Simulation summary

Within r2SCAN + spin-orbit coupling, orthorhombic Co$_6$NiRh [Amm2] is found to have a m$_{orb}$(Ni) for M ∥ a of 0.040 μ_B and a Ni orbital moment for magnetization along the c axis of 0.046 μ_B. An isolated sheet of trigonal ZnRe$_2$O$_8$ [P$\bar{3}$m1] (2L) was studied in r2SCAN+D3(BJ), where its cleavage energy E$_{cl}$ equals 0.43 J m-2. Within r²SCAN, cubic Ti$_3$Cu$_3$O [Fd$\bar{3}$m] is found to have a V/N of 12.4 Å3/atom. Measurements on it find a volume of 12.68 Å³/atom (diffraction). Within r2SCAN+rVV10 shifted to the HSE06 gap, C15H14ClN5O4 [C2/c] is found to have a n(589 nm) at 37° from c of 1.55, a refractive index for 589 nm light polarised at an angle of 19° to the a-axis of 2.09 and a n (E ∥ b, λ = 589 nm) of 2.15. Within PBEsol, MoSi3C4 [Fmm2] (Amm2 order) (remark: doubtful: it relaxed to a cell whose proportions differ from the given one's by over 8%) is found to have a heat of formation of 0.21 eV atom⁻¹. Within HSE06, F at the Se position in rock-salt CaSe is found to have an ε(+1/0) − E$_v$ of 2.86 eV and a donor ionization energy (+1/0) of 0.11 eV. Within r2SCAN+D3(BJ)-ATM+SOC, tetragonal Hf$_{12}$ZrAl$_3$ [P4/mmm] is found to have a D(E) averaged from about 0.4 eV below to about 0.4 eV above E$_F$ of 0.949 states/eV per atom. Within r2SCAN+rVV10, glassy Se$_{72}$Sb$_{19}$As$_9$ (remark: a learned potential made the glass; this method failed its lab check; its conductivities tend to be low) is found to have a κ$_{AF}$ at 100 K of 0.136 W/(m K), a κ$_{AF}$ at 150 K of 0.143 W/(m K), a κ$_{AF}$ at 200 K of 0.146 W/(m K), a κ$_{AF}$ at 250 K of 0.147 W/(m K), a κ$_{AF}$ at 400 K of 0.149 W/(m K) and a κ$_{AF}$ at 500 K of 0.149 W/(m K). Within r²SCAN, tetragonal FePd$_5$Zn$_4$ [P4/mmm] is found to have a real part ε$_1$ of the complex permittivity for 633 nm light of -8.3 and a dielectric loss factor ε″ at 633 nm wavelength of 13. Na2TiCl4 [Pbam] (at 300 K) was studied in r2SCAN+U, where its a-axis lattice thermal conductivity of a single 100 nm grain equals 0.90 W/(m K), its lattice thermal conductivity along the b axis within a single 100 nm grain equals 0.83 W/(m K) and its lattice thermal conductivity along the c axis within a single 100 nm grain equals 1.6 W/(m K). tetragonal SrCu$_2$Sb$_2$ [I4/mmm] was studied in r²SCAN, where its unscreened Drude plasma energy equals 3.41 eV, its minimum unscreened ħω_p over polarizations equals 3.26 eV, its energy of the lowest-lying plasmon equals 13.44 eV, its solar absorptance α$_s$ (opaque) equals 52 % and its hyperbolic window width equals 0.00 eV. Within r2SCAN + spin-orbit coupling, CsCu2Sc3Te6 [C2/m] (remark: The undoped crystal's own electrons and holes change the coefficient by 10 μV/K or more up to 10¹⁹ per cm³ at 300 K, up to 10¹⁹ at 600 K and up to 10²⁰ at 900 K, and the second set's often at heavier doping and lower temperature too. Those values hang on the gap, and on giving electrons and holes the same relaxation time. r2SCAN usually makes a gap too narrow. HSE06 gives these bands a gap of 0.47 eV) is found to have a 300 K intrinsic carrier concentration of 2.5e+18 per cm³, a 600 K intrinsic carrier concentration of 1.7e+19 per cm³ and a 900 K intrinsic carrier concentration of 4.7e+19 per cm³. orthorhombic La$_5$CoAl$_2$ [Pbam] was studied in r²SCAN, where its computed band gap equals 0.00 eV. NiCu2 [Cm] was studied in r²SCAN, where its minimum Ni–Ni interatomic distance equals 2.44 angstrom and its minimum Cu–Cu interatomic distance equals 2.48 angstrom. Within r²SCAN, monoclinic Ta$_2$Nb$_2$C$_3$ [C2/m] is found to have a V/N of 12.5 Å3/atom. Within r²SCAN, the (01-11) surface of Y2AuZn16 [R3m] is found to have a surface energy σ of 1.24 J m-2.